{"compound": "Na2LiAsSe4", "space_group": "I-4", "method": "r2SCAN+rVV10", "ab-plane effective electron mass [m₀]": 0.79, "m_e* along c [m₀]": 0.61}
{"compound": "ZrRhAs", "space_group": "Pnma", "system": "(010) surface, 5.9 Å film", "method": "PBEsol", "WF [eV]": 4.24}
{"compound": "In3AuCa3Ge2", "space_group": "P-62m", "method": "PBEsol", "average DOS within approximately ±0.2 eV of the Fermi level [states/eV per atom]": 0.210, "isotropic shear modulus μ (Hill approximation) [GPa]": 40.76, "polycrystalline Young's modulus (Hill) [GPa]": 99.65, "elastic stiffness constant C11 [GPa]": 109.3, "elastic stiffness constant C12 [GPa]": 37.72, "elastic stiffness constant C13 [GPa]": 31.92}
{"compound": "Mg3Ru2", "space_group": "P4132", "method": "r2SCAN", "maximum phonon energy [meV]": 45}
{"compound": "LuBO3(010) surface", "space_group": "Cmcm", "method": "r2SCAN", "surface formation energy [J/m²]": 1.02}
{"compound": "Ca2MgPt4Ga3", "space_group": "P-4m2", "method": "r2SCAN", "ρλ figure of merit along the worst transport axis [×10⁻¹⁶ Ω m²]": 23.3}
{"compound": "YInAs2O8", "space_group": "I-4m2", "system": "temp. 600 K", "method": "r2SCAN", "median phonon mean free path for heat conduction [nm]": 10, "median group velocity v_g of the heat carriers [km/s]": 3.2, "median lifetime of the phonons responsible for heat conduction [ps]": 3.0}
{"compound": "Mn2La3Sb3O14", "space_group": "R-3m", "method": "r2SCAN+U", "remark": "has imaginary modes; without LO-TO splitting", "highest Γ-point phonon frequency [cm⁻¹]": 741}
{"compound": "MnSrN2", "space_group": "P21", "method": "r2SCAN", "E(lowest non-altermagnetic order) − E(lowest altermagnetic order) [meV per magnetic atom]": -200.1}
{"compound": "BaAuZn2Ga", "space_group": "I4mm", "method": "r2SCAN", "barium electric field gradient (V_zz) [×10²¹ V/m²]": 2.43, "EFG asymmetry parameter η at the Ba site": 0.00, "absolute value of the nuclear quadrupole coupling constant of barium [MHz]": 13.9, "Ba NQR frequency ν_NQR (highest line) [MHz]": 6.94, "zinc electric field gradient (V_zz) [×10²¹ V/m²]": -2.72, "EFG asymmetry parameter η at the Zn site": 0.64}
{"compound": "Au2Sc3Y", "space_group": "Pmc21", "method": "r2SCAN", "mean Bader basin volume V_Bader of Y [Å^3]": 17.2, "mean Bader basin volume V_Bader of Sc [Å^3]": 13.0, "mean Bader basin volume V_Bader of Au [Å^3]": 39.6}
{"compound": "Rh3WMg2", "space_group": "P4/mmm", "system": "Zn-on-Mg substitution, substitution level 1/8", "method": "r2SCAN+SOC", "substitution energy E_sub [eV]": -0.05}
{"compound": "RbK2CuF8", "space_group": "P2/m", "method": "r2SCAN + SOC", "μ_orb of Cu (spins ∥ [1 0 0.63]) [μ_B]": 0.008, "μ_orb of Cu (spins ∥ [−0.98 1 0.61]) [μ_B]": 0.036}
{"compound": "Ge3Sb4Te3(11-20) surface", "space_group": "R3m", "method": "r2SCAN+rVV10", "surface formation energy [J/m²]": 0.60}
{"compound": "InDy6Pr17O36", "space_group": "P1", "method": "r2SCAN", "mean atomic volume [Å3/atom]": 16.8}
{"compound": "full-Heusler SnHfNi2", "space_group": "Fm-3m", "method": "PBEsol + SOC", "unscreened plasma frequency [eV]": 4.1, "Fermi velocity v_F (rms) [×10⁶ m/s]": 0.45, "Fermi-level density of states g(E_F) summed over spin [per eV per atom]": 0.48, "electron–phonon mass-enhancement parameter λ": 0.54, "electron-phonon coupling parameter for transport": 0.58, "energy below which phonons contribute 50% of the transport coupling constant λ_tr [meV]": 9.0}
{"compound": "GaInO3 II", "system": "electron transport", "method": "PBEsol on HSE06 bands", "maximum phonon energy [meV]": 82}
{"compound": "Zn2SnTe2Se2", "space_group": "P2", "method": "HSE06", "theoretical minimum direct band gap [eV]": 0.665}
{"compound": "Zn2MgK2Se4", "space_group": "C2/m", "method": "r2SCAN+rVV10", "energy separation between the two highest valence bands [eV]": 0.06}
{"compound": "Li2ThPt2", "space_group": "R-3m", "method": "HSE06, intrinsic part, bands filled at 300 K", "σ_SH (HSE06) [ħ/e S/cm]": 745, "σ_SH (HSE06, spin ∥ spin current) [ħ/e S/cm]": 362}
{"compound": "Hg3TeSe2", "space_group": "Cc", "system": "electron transport", "method": "r2SCAN + SOC", "remark": "The undoped crystal's own electrons and holes change the coefficient by 10 μV/K or more up to 10¹⁸ per cm³ at 300 K, up to 10¹⁹ at 600 K and up to 10¹⁹ at 900 K, and the second set's often at heavier doping and lower temperature too. Those values hang on the gap, and on giving electrons and holes the same relaxation time. r2SCAN can close a real gap. HSE06 gives these bands a gap of 0.01 eV", "S at carrier concentration 1e+18 cm⁻³ and T = 600 K [μV/K]": -55, "S at carrier concentration 1e+19 cm⁻³ and T = 600 K [μV/K]": -84, "S at carrier concentration 1e+20 cm⁻³ and T = 600 K [μV/K]": -49}
{"compound": "K4FrBr5", "space_group": "Immm", "method": "r2SCAN+rVV10", "3p orbital population per K atom (occupied states)": 6.0, "normalized first moment of the occupied K 3p projected density of states about the VBM [eV]": -11.75, "4p orbital population per Br atom (occupied states)": 5.8, "normalized first moment of the occupied Br 4p projected density of states about the VBM [eV]": -0.63}
{"compound": "FeMn2B2(100) surface", "space_group": "P4/mbm", "system": "outermost layer a half layer of Fe, subsurface B", "method": "r2SCAN", "surface formation energy [J/m²]": 2.99}
{"compound": "Nb2Rb3Br9", "space_group": "P63/mmc", "method": "r2SCAN+rVV10 shifted to the HSE06 gap", "theoretical absorption threshold measured from the band-gap energy [eV]": 0.05, "direct absorption edge (α = 10 μm⁻¹) [eV]": 1.30, "direct contribution to the absorption coefficient at 589 nm [per μm]": 2.0, "photovoltaic efficiency limit of a 0.5 μm film from direct optical transitions [%]": 26.1}
{"compound": "Cs12Ag5CuGeTa5Te5S19", "space_group": "P1", "method": "r2SCAN+rVV10", "mean atomic volume [Å3/atom]": 33.4}
{"compound": "Ga5Zn7", "space_group": "C2/m", "method": "r2SCAN", "volume-specific absorption cross-section σ_abs/V of a small sphere in H₂O (400–700 nm) [μm²/μm³]": 3.3, "volume-specific absorption cross-section σ_abs/V of a small sphere in H₂O (700–1350 nm) [μm²/μm³]": 1.4}
{"compound": "α-Sn", "space_group": "Fd-3m", "measured": "volume 34.19 Å³/atom (diffraction)", "method": "r2SCAN, at 300 K with vibrations", "mean atomic volume [Å3/atom]": 35.6}
{"compound": "C6H2PO2F5", "space_group": "P21", "method": "r2SCAN+rVV10", "electron effective mass along b [m₀]": 3.4, "electron effective mass m* parallel to the reciprocal axis a* [m₀]": 5.2, "m_e* along c [m₀]": 49}
{"compound": "Ca2BaO3", "space_group": "P-3m1", "method": "r2SCAN", "high-frequency dielectric constant ε_∞": 3.77, "ionic contribution to the dielectric constant": 19.0, "refractive index": 1.94, "birefringence δ": 0.000, "R (below E_g)": 0.102, "clamped-ion polarisability [Å³ per formula unit]": 11.0}
{"compound": "ZnCuMn4N2", "space_group": "Amm2", "method": "r2SCAN", "closest Mn–N contact distance [Å]": 1.97, "closest Mn–Cu contact distance [Å]": 2.63, "closest Mn–Zn contact distance [Å]": 2.70}
{"compound": "YbRbI3", "space_group": "Pnma", "method": "r2SCAN+rVV10", "normalized first moment of the occupied I 5p projected density of states about the VBM [eV]": -4.29}
{"compound": "SrGe2Br5Cl", "space_group": "Cm", "method": "HSE06", "theoretical band gap [eV]": 3.37}